According to r2SCAN+rVV10, orthorhombic IrCa4N3 (No. 38) has a spin polarisation of the current, negative for the minority spin of 0.0 %, a root-mean-square Fermi velocity of 9.60 10⁵ m/s, a lowest plasma frequency of any direction of 0.05 eV, a resistivity times mean free path of 41.2 10⁻¹⁶ Ω m², a resistivity times mean free path, along the best axis of 13.8 10⁻¹⁶ Ω m² and a highest plasma frequency of 5.85 eV.

According to r²SCAN, monoclinic UBa2O5 (No. 15) has an energy of formation of -3.4 eV/atom.

At the r²SCAN level, hexagonal TlHgK (No. 194) shows a density of 7.60 g/cm³, a cohesive energy of 1.33 eV/atom and a states at Fermi level of 0.56 per eV per atom.

At the PBEsol+DMFT at 600 K, paramagnetic level, Rb2NiPdF6 (P4/mmm) (double counting: following, kelvin: 600) shows a paramagnet's gap by DMFT of 3.7 eV, a paramagnet's largest lasting local moment along one axis by DMFT of 1.9 μB and a largest instantaneous local moment along one axis by DMFT of 1.95 μB.

According to LDA, tetragonal CdAu2Pd (No. 123) has a net moment of 0.0 μB/atom.

According to r²SCAN, cubic TlMgLi2 (No. 216) has an energy of formation of -0.2 eV/atom.

According to GGA-PBE, cubic AcPo (No. 225) has a volume of 40 Å³/atom.

In experiments on Fe0.25Ni0.75 (Pm-3m), the ordered moment is 3.1 μB (single crystal, for Fe, 300 K, atomically ordered, neutron scattering). At the WC level, orthorhombic FeNi3 (No. 65) shows a density of states within about 0.4 eV of the Fermi level of 1.021 states/eV per atom, a spin polarisation near the Fermi level of -62.72 % and a largest spin moment on one atom of 2.685 μB.

When TaN (P63/mmc) is measured, the volume is 9.89 Å³/atom (diffraction). At the GGA-PBEsol level, TaN (P63/mmc) shows a volume of 11 Å³/atom.

According to r2SCAN+rVV10, tetragonal Ba4P2Te (No. 122) has a volume of 35 Å³/atom.

When bulk Co (A1, Fm-3m) is measured, the band gap is 0 eV (metallic, no gap). At the GGA-PBEsol level, a (001) slab of cubic cobalt (Co) (No. 225) (19.0-Å-thick slab) shows a calculated band gap of 0.0 eV.

At the DD-RSH-CAM with spin-orbit coupling level, orthorhombic silver thioarsenate (Ag3AsS4) (No. 31) shows a calculated excess of the least direct gap over the band gap by DD-RSH-CAM of 0.00 eV.